Computed values

bismuth orthovanadate (BiVO4) (space group No. 160) | DD-r2SCANH with spin-orbit coupling | calculated band gap 4.51 eV
2H-YCuO2 (space group No. 194), -2.4% biaxial strain in the (10-10) plane | HSE06 | calculated band gap 3.79 eV [experiment: unstrained YCuO2 (phase not stated): optical gap 3.5 eV]
kermesite (antimony oxysulfide) (space group No. 2), nanosheet, 1 layer | HSE06+D3(BJ) | calculated band gap 2.75 eV
SrIrCoO6 (space group P312) | HSE06 (remark: doubtful) | calculated band gap 0.91 eV
Ca2InGa2GeSi2O12F (space group No. 11) | r2SCAN | calculated band gap 4.10 eV
AgCu2 (space group P-3m1), (11-20) surface, 4.0 Å film | HSE06 | calculated band gap 0.00 eV
Sr3CdTa2O9 (space group No. 5) | HSE06 | calculated band gap 5.27 eV
Ag2InAlO4 (space group No. 164) | r2SCAN | calculated band gap 1.15 eV
BiPaO4 (space group No. 141) | HSE06 | calculated band gap 3.45 eV
nickel(II) metavanadate (NiV2O6) (space group No. 136) | HSE06 | calculated band gap 1.54 eV
YAsS2 (space group No. 8) | mTASK | calculated band gap 1.97 eV
LaC8 (space group No. 191) | HSE06 | calculated band gap 0.00 eV
TaAsP (space group No. 8) | LDA | calculated band gap 0.00 eV
K5TbCu8F32 (space group No. 89), start: r²SCAN | GW (G0W0@r2SCAN) (remark: 4f levels left out) | calculated band gap 5.57 eV
KHg(NO3)Br2 (space group No. 194) | r2SCAN+rVV10 | calculated band gap 3.31 eV
AuAlS2 (space group No. 13) | r2SCAN | calculated band gap 0.93 eV
Cu2CdSnS2Se2 (space group No. 5), +1.5% biaxial strain in the (001) plane, other dimensions held | LDA | calculated band gap 0.00 eV
K2Co3S4 (space group Fmmm) | HSE06 | calculated band gap 2.41 eV
C2H6CoO6 (space group No. 14) | r2SCAN+U+rVV10 | calculated band gap 3.63 eV
Ca3Fe2Hf2SiO12 (space group I41/acd) | HSE06 | calculated band gap 4.37 eV
Ag2Cu5Al (space group No. 139), on the lattice of Ag2Zn5Al | HSE12s | calculated band gap 0.00 eV
AlCr2VO6 (space group R3) | HSE06 | calculated band gap 3.09 eV
Li2NiP2O7 (space group No. 4) | r2SCAN+U | calculated band gap 4.60 eV
In2GaP2As (space group No. 71), at 15 GPa | HSE06 | calculated band gap 0.00 eV
CaLaMo2O7 (space group No. 15) | r2SCAN+U | calculated band gap 0.49 eV
CaAs2O6 (space group P-31m) | HSE06 | calculated band gap 5.71 eV
C8H14O10S2 (space group No. 4) | r2SCAN+rVV10 | calculated band gap 4.94 eV
cupric nitrate (Cu(NO3)2) (space group No. 31) | HSE06 | calculated band gap 3.96 eV
BaLa3Cr3TiO12 (space group No. 13) | HSE06 | calculated band gap 3.47 eV
ordered Zr0.5Hf0.5Ga2 (space group No. 191) | rev-vdW-DF2 | calculated band gap 0.00 eV
Sr2P2TeO9 (space group P-1) | r2SCAN | calculated band gap 4.11 eV
Janus SnSSe (space group P3m1), +2% uniaxial strain along [11-20] | HSE06+D3(BJ) | calculated band gap 1.55 eV [experiment: SnSSe (alloy, P-3m1): band gap 1.59 eV (nanostructure, diffuse reflectance)]